Cs4MnSb2Br12 (space group No. 166) | r2SCAN+U+rVV10 | effective mass of electrons: 0.49 m0
Cr3Si (space group Pm-3n) | OFR2 | elastic tensor component C33: 527 GPa | elastic tensor component C44: 154 GPa | elastic tensor component C66: 154 GPa [expt.: C44 = 129 GPa]